Calculated properties

Calculations on orthorhombic TiSb₂ (space group Pnma) with r2SCAN yield a resistivity times mean free path along worst axis of 99.3 ×10⁻¹⁶ Ω m².
With r2SCAN, we obtain for rhombohedral Ag₃AsSe₃ (space group R3c) an electronic permittivity by r2SCAN of 8.95.
With r2SCAN, we obtain for orthorhombic SrMgB₂O₅ (space group Pbca) a density of 3.64 g/cm³, an energy above competing phases of 8 meV/atom and a cohesive energy of 6.27 eV/atom. In the lab, SrMgB2O5 (P21/c) shows a density of 3.499 g/cm³ (calculated from X-ray cell, X-ray diffraction).
With r2SCAN, we obtain for orthorhombic LiRu₂O₄ (space group Pnma) a plasma frequency of 2.05 eV, a rms Fermi velocity of 2.21 ×10⁵ m/s, a resistivity times mean free path of 30.1 ×10⁻¹⁶ Ω m², a lowest plasma frequency of 0.50 eV, a highest plasma frequency of 3.35 eV and a resistivity times mean free path along best axis of 12.2 ×10⁻¹⁶ Ω m².
Calculations on BaLaNiS3 (space group Cmcm) with r2SCAN+rVV10 yield an energy above hull of 60 meV/atom, a cohesive energy of 5.35 eV/atom and a density of 4.87 g/cm³.
With HSE06, we obtain for rhombohedral Ag₃AuSe₂ (space group R32) a calculated smallest direct gap of 1.207 eV. Experiment gives Ag3AuSe2 (I4132) a band gap of 0.9 eV (powder, diffuse reflectance).
With PBEsol, we obtain for cubic Ba₂ScAuO₆ (space group Fm-3m) (remark: doubtful) a mean electron mass of 0.53 electron masses.
Calculations on mobile electrons in tetragonal BeZnSn₂As₄ (space group I-42m) with HSE06 + spin-orbit coupling yield a Seebeck coefficient at 300 K (doping 1e+18 per cm³) of -309 μV/K, a Seebeck coefficient at 300 K (doping 1e+19 per cm³) of -135 μV/K and a Seebeck coefficient at 300 K (doping 1e+20 per cm³) of -47 μV/K.
Calculations on hexagonal Na₂Ta₂(P₂O₇)₃ (space group P6₃/m) with HSE06 yield a calculated band gap of 5.22 eV.
Calculations on orthorhombic Y₃O₂F₅ (space group Pnma) with r2SCAN yield an electron Frohlich coupling of 3.58, an electron polaron binding of 203 meV, an electron polaron mass of 1.5 m_e, a hole Frohlich coupling of 9.59 and a mean longitudinal polar phonon of 54 meV.
With HSE06, we obtain for Na2Ni(SO4)2·4H2O (space group P21/c) a sizes of the largest moments within atomic spheres (Ni) of 1.75 μB.
With r2SCAN+rVV10, we obtain for monoclinic CsBiCuCl₆ (space group C2) an energy of formation of -1.32 eV per atom.